Li2TlAsBr6 (No. 148); MACE-MPA-0 (machine-learned potential); bulk modulus 15 GPa
Cu3Cr4S8 (No. 160); r2SCAN meta-GGA; bulk modulus 86 GPa
LaLuCN2O2 (No. 156); SevenNet-l3i5 (machine-learned potential); bulk modulus 114 GPa
PbFeO(BO3) (Pnma); r2SCAN+D3; bulk modulus 73 GPa
akimotoite (MgSiO3) (R-3); r2SCAN+D3; bulk modulus 218 GPa; vs measured: bulk modulus 212 GPa (ilmenite, Brillouin scattering)
ZrW3Zn (No. 99); r2SCAN meta-GGA; bulk modulus 194 GPa
K3Na2SnP3 (No. 64); r2SCAN+rVV10; bulk modulus 26 GPa
Th2Si3S (Cmcm); DFT-LDA; bulk modulus 115 GPa
Mg2ScCu3 (No. 123); HSE06 hybrid DFT; bulk modulus 71 GPa
ErPt2Si2 (No. 129); r2SCAN meta-GGA; bulk modulus 171 GPa
In2SnS (No. 122); PET-OMat-S (machine-learned potential); bulk modulus 35 GPa
SrInCuS3 (No. 63); DFT-LDA; bulk modulus 67 GPa
YTiNbO6 (P21/c); r2SCAN meta-GGA; bulk modulus 165 GPa
BaPt2Li4 (No. 139); MACE-MPA-0 (machine-learned potential) (remark: doubtful: the cell is unstable against strain in DFT); bulk modulus 55 GPa
BaAuGa (P-6m2); r2SCAN meta-GGA; bulk modulus 48 GPa
HfRhPt (No. 194); HSE12s; bulk modulus 223 GPa